Simulation summary

compound  symmetry  system  functional  remark  result  experiment
Cs3IO5  Cmcm  chlorine on the oxygen site, Wyckoff position 8g (0.19, 0.75, 0.25)  r2SCAN with HSE06 band edges  -  zero-phonon transition energy for hole capture by the q = -1 defect 2.44 eV; reorganisation energy λ for hole capture by a centre of charge -1 0.98 eV; average phonon energy ⟨ħω⟩ for hole trapping at a defect of charge -1 45 meV; Huang–Rhys factor (lower bound) for hole capture in the -1 charge state 21.9; classical hole capture barrier (q = -1) 0.54 eV; PL peak position for radiative hole capture by the -1 charge state 1.46 eV  -
monolayer MoTe2 in contact with MoSi2 (110)  -  -  r2SCAN+rVV10 with HSE06 band edges  this method failed a lab check: a barrier's change between two contacts, against spectra  E_c − E_F at the interface 0.569 eV; E_F − E_v at the interface 0.807 eV  -
Ag2Au3Zn2  Immm  -  DFT (r2SCAN)  -  Ag 4d electron count per atom (filled states) 9.9; occupied Ag 4d band centre relative to E_F -4.93 eV; Au 5d electron count per atom (filled states) 9.8; occupied Au 5d band centre relative to E_F -4.73 eV; Zn 3d electron count per atom (filled states) 10; occupied Zn 3d band centre relative to E_F -7.80 eV  -
ganomalite (Ca5Pb9MnSi9O33)  -  -  r2SCAN+U  -  electron effective mass in the ab plane 18 m_e; electron m* (∥ c) 17 m_e  -
YPd6In  P4/mmm  -  DFT (r2SCAN)  -  plasma frequency ω_p 3.80 eV; rms band velocity at the Fermi level 3.68 ×10⁵ m/s; ρ_0λ product 15.2 ×10⁻¹⁶ Ω m²; minimum plasma energy ħω_p 3.46 eV; ħω_p (max) 3.97 eV; resistivity × MFP along the best axis 14.5 ×10⁻¹⁶ Ω m²  -
Fe5Co6Ir  Cmmm  -  DFT (r2SCAN)  -  average Bader volume of Fe 10.8 Å3; average Bader volume of Co 11.5 Å3; average Bader volume of Ir 17.6 Å3  -
LiMgAu2Sn2  P-4m2  -  DFT-PBEsol  -  net magnetic moment μ 0.00 Bohr magnetons per atom  -
CsLiSO4  Pnma  -  hybrid DFT (HSE06)  -  average volume per atom 16.6 Å³/atom  volume 16.25 Å³/atom (diffraction)
Ag3AuTe2  Ibam  -  r2SCAN+rVV10  -  maximum ρλ over the transport axes 291 ×10⁻¹⁶ Ω m²  -
Mn2Ir5AlB2  P4/mbm  -  DFT (r2SCAN)  -  DOS at E_F with SOC 0.28 per eV per atom; spin-orbit-corrected cohesive energy E_coh 5.99 eV atom⁻¹  -
Hf2Co5ZnB2  P4/mbm  -  DFT (r2SCAN)  -  calculated E_gap 0.00 eV  -
LaRu2In2B  P4/mmm  carbon on the boron site, 1/4 substitution  DFT (LDA)  -  density of states N(E) averaged over approximately E_F ± 0.4 eV 0.428 states/eV per atom  -